K2TaBr6 [#14] by HSE06 hybrid DFT -> theoretical VBM–CBM gap 1.21 eV
KTl2InBr4 [P2/m], -0.8% biaxial strain in the (100) plane by HSE06 hybrid DFT -> theoretical VBM–CBM gap 2.44 eV
Sr2Cu(BO3)2 [#12] by HSE06 hybrid DFT -> theoretical VBM–CBM gap 4.02 eV
BaRuF6 [#166] by SOGGA -> theoretical VBM–CBM gap 0.00 eV
Sr3Gd4O9 [R3] by r2SCAN meta-GGA -> theoretical VBM–CBM gap 3.57 eV
SrPb2O2Br2 [C2/m] by HSE06 hybrid DFT -> theoretical VBM–CBM gap 3.38 eV
Y2IrCu3Ge4 [#115] by r2SCAN meta-GGA -> theoretical VBM–CBM gap 0.00 eV
MgAl2Se4 [#82] by HSE06 hybrid DFT -> theoretical VBM–CBM gap 3.78 eV
ordered AuIn0.5Ga0.5SeTe [#5] by B3LYP -> theoretical VBM–CBM gap 0.46 eV
Rb2AgSbS4 [P21/c] by HSE06 hybrid DFT -> theoretical VBM–CBM gap 2.60 eV
EuAl4S7 [#31] by HSE06 hybrid DFT -> theoretical VBM–CBM gap 3.35 eV
Y2ScRhPd2Sn3 [#38] by r2SCAN meta-GGA -> theoretical VBM–CBM gap 0.00 eV
Ca2Pd2O5 [#6] by r2SCAN meta-GGA -> theoretical VBM–CBM gap 0.48 eV
Li2MoCl6 [#148] by HSE06 hybrid DFT -> theoretical VBM–CBM gap 1.30 eV
CaCu [P63/mmc], on the lattice of SrCu by HSE06 hybrid DFT -> theoretical VBM–CBM gap 0.00 eV
matlockite-type PbFBr, same cell size and shape as PbFCl by HSE06 hybrid DFT -> theoretical VBM–CBM gap 3.53 eV
InSCl [#14] by r2SCAN+rVV10 -> theoretical VBM–CBM gap 2.84 eV
Ag2SnPbBr6 [#8] by B1WC -> theoretical VBM–CBM gap 3.50 eV
Cs3In2PuBr9 [#12] by r2SCAN+U -> theoretical VBM–CBM gap 0.00 eV
WCo [#51], (001) plane strained biaxially by +1.5% by HSE06 hybrid DFT -> theoretical VBM–CBM gap 0.00 eV
TiAl2 [#59] by HSE06 hybrid DFT -> theoretical VBM–CBM gap 0.00 eV
tantalum nickel sulfide [#63] by HSE06+D3 -> theoretical VBM–CBM gap 0.44 eV; vs experiment: band gap 0.27 eV (orthorhombic layered Cmcm, single crystal, infrared spectroscopy)
SrMoO3 [P-1] by HSE06 hybrid DFT -> theoretical VBM–CBM gap 1.14 eV
CaMnO3 [Pnma] by r2SCAN+U+rVV10 -> theoretical VBM–CBM gap 1.30 eV; vs experiment: optical gap 1.55 eV (at room temperature, from the onset of optical conductivity)